Calculated properties

Within r²SCAN, TiV5Mn4 (space group P4/mmm) is found to have an average QTAIM atomic volume of Ti of 12.7 Å^3, an average QTAIM atomic volume of V of 12.8 Å^3 and an average QTAIM atomic volume of Mn of 15.2 Å^3. Within r²SCAN+rVV10, C₁₂H₁₀N₂S₆ (space group P1̄) is found to have an electron effective mass along b of 4.1 m0. Within r²SCAN, Ba₂BiFeO₆ (space group Fm3̄m) is found to have a Curie–Weiss θ of -601 K. Within r²SCAN, CaW2B6 (space group Immm) is found to have an elastic tensor component C11 of 421 GPa, an elastic tensor component C12 of 149 GPa, an elastic tensor component C13 of 97.8 GPa, an elastic tensor component C22 of 408 GPa, an elastic tensor component C23 of 164 GPa and an elastic tensor component C33 of 488 GPa. Within r²SCAN+rVV10 with HSE06 band edges, a Se-site vacancy in Mg₃TeSe₂ (space group Cc) (site at 0.39 0.25 0.63, multiplicity 4, Wyckoff letter a) (remark: further charges may be stable) is found to have a zero-phonon line for hole capture in charge state +1 of 1.63 eV, a relaxation energy for hole capture in charge state +1 of 1.18 eV, a mean energy of the phonons coupled to hole capture by a centre of charge +1 of 20 meV, a lower bound to the Huang-Rhys S factor for hole capture at a centre in charge state +1 of 58.1 and a classical NMP hole-capture barrier (initial charge state +1) of 0.04 eV. Within r²SCAN, ordered Ba₀.₅Sr₀.₅Si₂ (space group C222₁) is found to have an average QTAIM charge of Ba of 1.23 e, an average QTAIM charge of Sr of 1.39 e and an average QTAIM charge of Si of -0.65 e. Within HSE, CaLa₂CoO₆ (space group P2₁/c) is found to have a calculated VBM–CBM gap of 3.10 eV. TiFeIrIn (space group F4̄3m) was studied in GGA-PBEsol, where its ΔHf equals -0.36 eV atom⁻¹. Within HSE, Zn incorporated on the Ti sublattice in Ti₃Pt (space group Pm3̄n) (1 in every 24 substituted) is found to have a substitution energy of 0.40 eV. Within r²SCAN+rVV10, Ru₄Zn₃NiP₄ (space group P4̄3m) is found to have a volume per atom of 13.9 Å³/atom. CuF₂ (space group C2/m) was studied in r²SCAN, where its volume per atom equals 11.2 Å³/atom. As measured, CuF2 (P21/c) has a volume of 11.57 Å³/atom (diffraction). Within HSE, MgHg₂CdTe₄ (space group I4̄2m) is found to have a volume per atom of 34.9 Å³/atom. A freestanding sheet of SnS₂ (-2.4% equibiaxial in-plane strain) was studied in PET-OMAD-S (machine-learned potential), where its E(ε) − E(0) equals 12.83 meV atom⁻¹ and its avg. in-plane σ2D (tension > 0) equals -2.364 N/m. Within r²SCAN, CaPt₇Sb₂P₂ (space group I4/mmm) is found to have an average QTAIM charge of Ca of 1.34 e, an average QTAIM charge of Pt of -0.48 e, an average QTAIM charge of Sb of 0.66 e and an average QTAIM charge of P of 0.35 e. CaFeIrGe₂ (space group I4̄m2) was studied in r²SCAN, where its net magnetic moment μ equals 0.55 μ_B/atom. Within r²SCAN+rVV10, K2CeYSe4 (space group P2/m) is found to have a closest Y–Se contact distance of 2.89 Å, a closest Ce–Se contact distance of 2.97 Å and a closest K–Se contact distance of 3.26 Å. N-type carriers in tetragonal AgO was studied in HSE06 + spin-orbit coupling, where its S at carrier concentration 1e+18 cm⁻³ and T = 300 K equals -615 uV/K, its S at carrier concentration 1e+19 cm⁻³ and T = 300 K equals -417 uV/K, its S at carrier concentration 1e+20 cm⁻³ and T = 300 K equals -221 uV/K and its S at carrier concentration 1e+21 cm⁻³ and T = 300 K equals -61 uV/K. Within r²SCAN, DyNiSi₂ (space group Cmcm) is found to have a shear modulus of 73.4 GPa, a Young modulus of 186 GPa, a Poisson's ratio σ of 0.27, a crystallographic density Dx of 7.19 g/cm³, a bulk modulus under hydrostatic loading of 133 GPa and a universal anisotropy index A^U of 0.27. Mg₂AgGa₅ (space group I4/mmm) was studied in r²SCAN, where its lightness in the CIE L*a*b* color space equals 94, its color coordinate a* equals 0.00, its CIE 1976 b* coordinate equals 1 and its CIE 1976 a,b chroma equals 1. Within GGA-PBEsol, Ga₂AlPBi₂ (space group Imm2) (remark: without LO-TO splitting) is found to have a highest-frequency Γ mode without LO–TO splitting of 356 1/cm. Within r²SCAN+rVV10, K₃ScP₂ (space group Ibam) (T = 300 K) is found to have a heat-carrier mean free path (median) of 9.7 nm, a median heat-carrier speed of 2.1 km/s and a median lifetime of heat-carrying phonons of 5.0 ps. An interstitial H atom in BaZn(BO₃)F (space group P6̄) (at the allowed chemical potentials that minimize its formation energy) was studied in r²SCAN with HSE06 band edges, where its formation energy for EF in the middle of the band gap equals 1.19 eV. The (100) surface of LaPdGa (space group Pnma) (ending in Pd over Ga) was studied in r²SCAN, where its surface energy σ equals 1.23 J m-2. a tetragonal Ta₂B(101)/rhombohedral Bi₃Se₄(0001) stack was studied in r²SCAN+rVV10, where its work of separation per unit area equals 2.93 J m-2, its shortest interatomic distance across the interface equals 2.33 Å and its ΔΦ (Ta₂B relative to Bi₃Se₄) equals -1.28 eV.